{"compound": "La2RhCu3Sb4", "space_group": "P-4m2", "method": "DFT (r2SCAN)", "energy above hull [meV/atom]": 116, "cohesive energy [eV/atom]": 4.17, "states at Fermi level [per eV per atom]": 0.49, "unenhanced Sommerfeld coefficient [mJ/(mol K²)]": 11.5, "density [g/cm³]": 8.03, "formation energy with spin-orbit coupling [eV/atom]": -0.647}
{"compound": "Cs3GeF7", "space_group": "P4/mbm, tetragonal", "method": "DFT (r2SCAN)", "vibrational entropy (50 K) [J/(mol K)]": 76, "vibrational entropy (100 K) [J/(mol K)]": 165, "vibrational entropy (200 K) [J/(mol K)]": 294, "vibrational entropy (298 K) [J/(mol K)]": 384, "vibrational entropy (600 K) [J/(mol K)]": 561, "vibrational entropy (1000 K) [J/(mol K)]": 698}
{"compound": "Sr2NiIrAl4", "space_group": "Amm2, orthorhombic", "method": "DFT (r2SCAN)", "energy above hull [meV/atom]": 20, "cohesive energy [eV/atom]": 4.30, "states at Fermi level [per eV per atom]": 0.48, "unenhanced Sommerfeld coefficient [mJ/(mol K²)]": 9.04, "density [g/cm³]": 5.15, "formation energy with spin-orbit coupling [eV/atom]": -0.574}
{"compound": "Hf2ZrNbO", "space_group": "P4/mmm", "method": "DFT (r2SCAN)", "energy above hull [meV/atom]": 92, "cohesive energy [eV/atom]": 6.63, "states at Fermi level [per eV per atom]": 0.52, "unenhanced Sommerfeld coefficient [mJ/(mol K²)]": 6.10, "density [g/cm³]": 10.45, "formation energy with spin-orbit coupling [eV/atom]": -1.096}
{"compound": "TaV2Si6", "space_group": "C222, orthorhombic", "method": "DFT (r2SCAN)", "energy above hull [meV/atom]": 23, "cohesive energy [eV/atom]": 5.47, "states at Fermi level [per eV per atom]": 0.48, "unenhanced Sommerfeld coefficient [mJ/(mol K²)]": 10.17, "density [g/cm³]": 6.31, "formation energy with spin-orbit coupling [eV/atom]": -0.439}
{"compound": "Hf3CuC", "space_group": "Cmcm, orthorhombic", "method": "DFT (r2SCAN)", "energy above hull [meV/atom]": 0.0, "cohesive energy [eV/atom]": 6.67, "states at Fermi level [per eV per atom]": 0.39, "unenhanced Sommerfeld coefficient [mJ/(mol K²)]": 4.55, "density [g/cm³]": 12.38, "formation energy with spin-orbit coupling [eV/atom]": -0.559}
{"compound": "Au2Ni3", "space_group": "I4/mmm, tetragonal", "system": "at 3 GPa", "method": "PBEsol+DMFT", "electronic heat capacity coefficient γ [mJ/(mol K²)]": 52.20}
{"compound": "CoPtNi4", "space_group": "P2/m, monoclinic", "method": "PBEsol+DMFT", "electronic heat capacity coefficient γ [mJ/(mol K²)]": 117.96}
{"compound": "MnNiPd2", "space_group": "I4/mmm, tetragonal", "method": "DFT (r2SCAN)", "energy above hull [meV/atom]": 93, "cohesive energy [eV/atom]": 4.27, "states at Fermi level [per eV per atom]": 0.80, "unenhanced Sommerfeld coefficient [mJ/(mol K²)]": 7.60, "density [g/cm³]": 9.81}
{"compound": "YRhPd2Ga4", "space_group": "R-3m, rhombohedral", "method": "DFT (r2SCAN)", "energy above hull [meV/atom]": 91, "cohesive energy [eV/atom]": 4.34, "states at Fermi level [per eV per atom]": 0.36, "unenhanced Sommerfeld coefficient [mJ/(mol K²)]": 6.80, "density [g/cm³]": 8.43}
{"compound": "Tl3Np2VS6", "space_group": "C2/m", "method": "DFT (r2SCAN)", "energy above hull [meV/atom]": 44, "cohesive energy [eV/atom]": 4.43, "states at Fermi level [per eV per atom]": 0.17, "unenhanced Sommerfeld coefficient [mJ/(mol K²)]": 4.8, "density [g/cm³]": 7.27, "formation energy with spin-orbit coupling [eV/atom]": -1.253}
{"compound": "TiRe2", "space_group": "I4/mmm, tetragonal", "method": "r²SCAN+DMFT at 600 K with a fixed double counting", "magnetic ions' share of the states at the poorer edge of the gap by DMFT, taken as 0 if there is no gap or a wide band sets it [%]": 0.00, "electronic heat capacity coefficient by DMFT [mJ/(mol K²)]": 3.66}
{"compound": "nickel fluoride (NiF2)", "space_group": "Pa-3, cubic", "method": "a learned potential, harmonic, on a structure that the potential relaxed and DFT didn't", "ratio of the lowest phonon gap's upper edge to its lower (1 if there is no gap) by a learned potential": 1, "zero-point energy by a learned potential [meV per atom]": 56.5, "vibrational entropy at 298 K by a learned potential [J/(mol K)]": 60.0, "measured": "NiF2 (P42/mnm): standard entropy 73.59 J/(mol K) (298.15 K, evaluated compilation)"}
{"compound": "ThRhAl", "space_group": "P-62m, hexagonal", "method": "DFT (r2SCAN)", "energy above hull [meV/atom]": 0.0, "cohesive energy [eV/atom]": 5.94, "states at Fermi level [per eV per atom]": 0.55, "unenhanced Sommerfeld coefficient [mJ/(mol K²)]": 3.87, "density [g/cm³]": 9.76, "formation energy with spin-orbit coupling [eV/atom]": -0.963}
{"compound": "ZrTaNb6", "space_group": "Amm2, orthorhombic", "method": "DFT (r2SCAN)", "energy above hull [meV/atom]": 53, "cohesive energy [eV/atom]": 6.48, "states at Fermi level [per eV per atom]": 1.48, "unenhanced Sommerfeld coefficient [mJ/(mol K²)]": 27.84, "density [g/cm³]": 9.28, "formation energy with spin-orbit coupling [eV/atom]": 0.049}
{"compound": "Fe5Co", "space_group": "P-62m, hexagonal", "method": "PBEsol+DMFT", "electronic heat capacity coefficient γ [mJ/(mol K²)]": 27.390}
{"compound": "La2Pd4CuSb3", "space_group": "P-4m2, tetragonal", "method": "DFT (r2SCAN)", "energy above hull [meV/atom]": 16, "cohesive energy [eV/atom]": 4.47, "states at Fermi level [per eV per atom]": 0.34, "unenhanced Sommerfeld coefficient [mJ/(mol K²)]": 8.1, "density [g/cm³]": 8.67, "formation energy with spin-orbit coupling [eV/atom]": -0.889}
{"compound": "WNi4", "space_group": "I4/m", "method": "PBEsol+DMFT", "electronic heat capacity coefficient γ [mJ/(mol K²)]": 13.570}
{"compound": "La2Pt3Al5", "space_group": "Ibam", "method": "DFT (r2SCAN)", "energy above hull [meV/atom]": 13, "cohesive energy [eV/atom]": 5.36, "states at Fermi level [per eV per atom]": 0.50, "unenhanced Sommerfeld coefficient [mJ/(mol K²)]": 11.7, "density [g/cm³]": 8.44, "formation energy with spin-orbit coupling [eV/atom]": -1.062}
{"compound": "RuAl2", "space_group": "I4/mmm, tetragonal", "system": "(001)-oriented surface, 8.4 Å film", "method": "PBEsol+DMFT", "electronic heat capacity coefficient γ [mJ/(mol K²)]": 3.126}
{"compound": "Sc2CrNi9", "space_group": "P4/mmm, tetragonal", "method": "PBEsol+DMFT", "electronic heat capacity coefficient γ [mJ/(mol K²)]": 53.39}
{"compound": "Ca3GaO", "space_group": "Pm-3m, cubic", "method": "DFT (PBEsol)", "lowest optical phonon at the zone centre (negative if imaginary) [cm⁻¹]": 117.2, "mean linear thermal expansion coefficient at 300 K [10⁻⁶/K]": 15.32, "mean Grüneisen parameter at 300 K": 1.388, "heat capacity at constant pressure at 300 K [J/(mol K)]": 119.95, "entropy at 298.15 K [J/(mol K)]": 163.65}
{"compound": "Ru6Cd5P", "space_group": "Immm, orthorhombic", "system": "at 20 GPa", "method": "PBEsol+DMFT", "electronic heat capacity coefficient γ [mJ/(mol K²)]": 48.61}
{"compound": "NbCuCo4", "space_group": "F-43m, cubic", "method": "PBEsol+DMFT", "electronic heat capacity coefficient γ [mJ/(mol K²)]": 47.058}
{"compound": "InSn2S4", "space_group": "Cmmm, orthorhombic", "method": "DFT (r2SCAN)", "energy above hull [meV/atom]": 58, "cohesive energy [eV/atom]": 3.49, "states at Fermi level [per eV per atom]": 0.26, "unenhanced Sommerfeld coefficient [mJ/(mol K²)]": 4.20, "density [g/cm³]": 4.71, "formation energy with spin-orbit coupling [eV/atom]": -0.523}
{"compound": "PdIn5", "space_group": "Pmma", "method": "DFT (r2SCAN)", "cohesive energy [eV/atom]": 2.91, "states at Fermi level [per eV per atom]": 0.35, "unenhanced Sommerfeld coefficient [mJ/(mol K²)]": 4.86, "density [g/cm³]": 8.03}
{"compound": "Al3NP2", "space_group": "Imm2", "method": "DFT (PBEsol)", "lowest optical phonon at the zone centre (negative if imaginary) [cm⁻¹]": 137.0, "mean linear thermal expansion coefficient at 300 K [10⁻⁶/K]": 3.809, "mean Grüneisen parameter at 300 K": 0.639, "heat capacity at constant pressure at 300 K [J/(mol K)]": 116.46, "entropy at 298.15 K [J/(mol K)]": 108.42}
{"compound": "Ba2Ir3PdSn4", "space_group": "P-4m2, tetragonal", "method": "DFT (r2SCAN)", "energy above hull [meV/atom]": 20, "cohesive energy [eV/atom]": 4.80, "states at Fermi level [per eV per atom]": 0.67, "unenhanced Sommerfeld coefficient [mJ/(mol K²)]": 15.7, "density [g/cm³]": 10.06, "formation energy with spin-orbit coupling [eV/atom]": -0.534}
{"compound": "TiCo5Al4", "space_group": "P4/mmm, tetragonal", "method": "PBEsol+DMFT", "electronic heat capacity coefficient γ [mJ/(mol K²)]": 21.76}
{"compound": "CoPdSi", "space_group": "F-43m, cubic", "method": "DFT (r2SCAN)", "lowest optical phonon at the zone centre (negative if imaginary) [cm⁻¹]": 245.0, "mean linear thermal expansion coefficient at 300 K [10⁻⁶/K]": 8.145, "mean Grüneisen parameter at 300 K": 1.705, "heat capacity at constant pressure at 300 K [J/(mol K)]": 68.10, "entropy at 298.15 K [J/(mol K)]": 78.03}
{"compound": "LiNi2AsP", "space_group": "Cmcm, orthorhombic", "method": "PBEsol+DMFT", "electronic heat capacity coefficient γ [mJ/(mol K²)]": 7.405}
{"compound": "Sc6Ge2P3Se", "space_group": "C2/m, monoclinic", "method": "DFT (r2SCAN)", "energy above hull [meV/atom]": 70, "cohesive energy [eV/atom]": 5.14, "states at Fermi level [per eV per atom]": 0.26, "unenhanced Sommerfeld coefficient [mJ/(mol K²)]": 7.4, "density [g/cm³]": 4.11}